DFT results

Formula & Symmetry & Case & lab value & Method & Remark & Result \\
\hline
O3-NaO2Rh & - & under biaxial strain of -3% in the (0001) plane & - & WC & - & hole effective mass (harmonic mean over directions) 3.200 m_e; strain energy per atom 18.85 meV atom⁻¹; half-trace of the in-plane stress tensor (compression negative) -9.422 GPa \\
ordered Mg0.5Zn0.5Se & P3m1, no. 156 & under biaxial strain of -1% in the (0001) plane & - & GGA-PBEsol & - & hole effective mass (harmonic mean over directions) 0.340 m_e; strain energy per atom 1.607 meV atom⁻¹; half-trace of the in-plane stress tensor (compression negative) -1.006 GPa \\
Fe2Na3NiO6 & C2/m, no. 12 & - & - & r2SCAN+U & - & cell volume per atom 10 Å3/atom \\
cesium hexachlorouranate(IV) & P-3m1, no. 164 & - & formation enthalpy -476.7 kcal/mol, or -2.297 eV/atom (298 K, solution calorimetry) & r2SCAN+rVV10 & - & enthalpy of formation -2.4 eV per atom \\
BaHgO2 & P21212 & - & - & PBEsol, of the electrons alone & - & index of refraction 2.101; birefringence 0.208 \\
TaSb2 & C2/m & - & - & GGA-PBEsol & - & cell volume per atom 22 Å3/atom \\
bismuth sulfobromide & Pnma, no. 62 & - & - & a calculation of effective masses (r2SCAN on HSE06+D3's structure, without spin-orbit coupling) & - & direction-averaged hole mass 1.12 m_e; DOS effective mass of electrons m_de 1.46 m_e; lightest principal electron mass 0.27 m_e; electron effective mass in the heaviest direction 1.56 m_e; interband spacing to the next-higher band at the electron band edge 0.36 eV; density of states effective mass of holes m_dh 1.73 m_e \\
alpha-germanium telluride & R3m, no. 160 & under biaxial strain of +1% in the (0001) plane & - & PET-OMAD-S (machine-learned potential) & - & strain energy per atom 1.198 meV atom⁻¹; half-trace of the in-plane stress tensor (compression negative) 0.721 GPa \\
Ca4FeO5 & R-3m, no. 166 & - & - & r²SCAN & - & density 3.83 g/cm³; formation energy with respect to competing phases 73 meV atom⁻¹; energy of cohesion 5.52 eV per atom \\
vanadium(III) chloride & R-3, no. 148 & - & density 2.87 g/cm³ (X-ray density), cohesive energy 3.76 eV per atom (heats of formation) & r2SCAN+rVV10 & - & density 2.85 g/cm³; formation energy with respect to competing phases -54 meV atom⁻¹; energy of cohesion 3.91 eV per atom \\
Be4Co & P-3m1, no. 164 & - & - & r²SCAN & - & density 3.59 g/cm³; formation energy with respect to competing phases 227 meV atom⁻¹; energy of cohesion 3.94 eV per atom; density of states at the Fermi level 0.39 per eV per atom \\
NiSi2 & Fm-3m & at 2 GPa & - & LDA & without LO-TO splitting & maximum zone-center phonon frequency (no LO-TO splitting) 341 1/cm \\
CuSO4 & Cmcm & - & CuSO4 (Pnma): formation enthalpy -771.4 kJ/mol, or -1.333 eV/atom (298 K) & r2SCAN+rVV10 & - & enthalpy of formation -1.2 eV per atom \\
BInO2 & P2_1, no. 4 & - & - & GGA-PBE & - & enthalpy of formation -1.8 eV per atom \\
ruthenium dioxide & P4_2/mnm, no. 136 & uniaxially strained by +2.25% along [110], zero transverse strain & - & GGA-PBEsol & - & ⟨d_NN⟩ 1.952 Å; shortest Ru–neighbor distance in the first coordination shell 1.933 Å; largest Ru–ligand distance in the first coordination shell 1.993 Å \\
GeIrPt & Pnma, no. 62 & - & - & r²SCAN & - & cell volume per atom 16 Å3/atom \\
ClPb2Se2Tl & I4/mmm, no. 139 & - & - & r²SCAN & - & electronic dielectric constant 10.43; lowest zone-centre optical mode frequency -6 1/cm; highest Γ-point phonon frequency including LO–TO splitting 164 1/cm \\
CuIn2PS2 & I-4m2 & (100) surface, 4.0 Å film & - & GGA-PBEsol & - & ⟨d_NN⟩ 2.360 Å; slab thickness d between the centres of the outermost atoms 4.344 Å; closest atom–atom distance 2.264 Å \\
As2BiNaSn & R3m, no. 160 & - & - & r2SCAN+rVV10 & - & magnetic moment per atom 0.0 μB per atom \\
TaWMoRu & F-43m & - & - & MACE-MPA-0 (machine-learned potential) & - & incompressibility 294 GPa \\
F4MgTl2 & I4/mmm, no. 139 & - & - & r²SCAN & - & electronic dielectric constant 3.32; minimum optical vibrational frequency 38 1/cm; highest Γ-point phonon frequency including LO–TO splitting 511 1/cm \\
CaPd & Pm-3m & on the lattice of CaCd & - & GGA-PBE & - & calculated electronic band gap 0.0 eV \\
TiGeO3 & R-3 & - & - & r²SCAN & - & cell volume per atom 15 Å3/atom \\
tungsten dichloride dioxide & Fmm2, no. 42 & - & WO2Cl2 (orthorhombic): density 4.67 g/cm³ (298 K) & GGA-PBE & - & density 3.98 g/cm³; formation energy with respect to competing phases -29 meV atom⁻¹; energy of cohesion 5.15 eV per atom \\
KCu2F6 & I41md & - & - & r²SCAN & - & density 3.60 g/cm³; energy of cohesion 3.64 eV per atom; density of states at the Fermi level 0.123 per eV per atom \\
platinum & - & under biaxial strain of +1.5% in the (001) plane & unstrained Pt (Fm-3m): volume 15.08 Å³/atom (diffraction) & GGA-PBE & - & cell volume per atom 16 Å3/atom \\
Ga2InSb3 & I-4m2, no. 119 & - & - & GGA-PBEsol & - & modulus of rigidity (Hill average) 25.85 GPa; Young's modulus (Voigt–Reuss–Hill average) 65.79 GPa; elastic stiffness constant C11 86.05 GPa; elastic stiffness constant C12 21.88 GPa; elastic stiffness constant C13 36.11 GPa; elastic stiffness constant C33 73.19 GPa \\
CdMg3O9Ta2 & P3c1, no. 158 & gap: G0W0 & - & the Bethe-Salpeter equation (on r2SCAN's bands) & - & BSE-calculated electron–hole binding energy of the lowest-lying spin-singlet exciton 0.548 eV; splitting between the lowest singlet and the lowest bright exciton 0.000 meV; energy difference ΔE between the first non-dark singlet state and the lowest singlet state 0.000 meV; total oscillator strength per unit volume of the lowest-energy bright exciton 0.67 per nm³; oscillator strength of the first bright exciton along its strongest polarization direction 1.0 per nm³; ΔE_ST 142.9 meV \\
B4NbTi & P6/mmm, no. 191 & - & - & r²SCAN & - & modulus of rigidity 248 GPa; tensile modulus 573 GPa \\
Ga2Se5 & I4/m, no. 87 & - & - & r2SCAN+D4 & - & enthalpy of formation -0.5 eV per atom \\
BCo4P & P-6, no. 174 & - & - & r²SCAN & - & maximum atomic magnetic moment μ_max 1.35 Bohr magnetons; spontaneous magnetization 0.83 T; absolute DOS spin polarization at E_F 11 %; E(lowest non-FM order) − E(FM) 64 meV per magnetic atom \\
MoNbV & I4mm, no. 107 & - & MoNbV (alloy, Im-3m): shear modulus 61.1 GPa (Hill average of constants from in-situ neutron diffraction), Young's modulus 167.9 GPa (Hill average of constants from in-situ neutron diffraction) & GGA-PBEsol & - & electronic density of states near the Fermi level (within about 0.2 eV) 0.956 states/eV per atom; average electron speed at the Fermi level 4.565 10⁵ m/s; modulus of rigidity (Hill average) 46.53 GPa; Young's modulus (Voigt–Reuss–Hill average) 130.2 GPa; elastic stiffness constant C11 346.5 GPa; elastic stiffness constant C12 150.0 GPa \\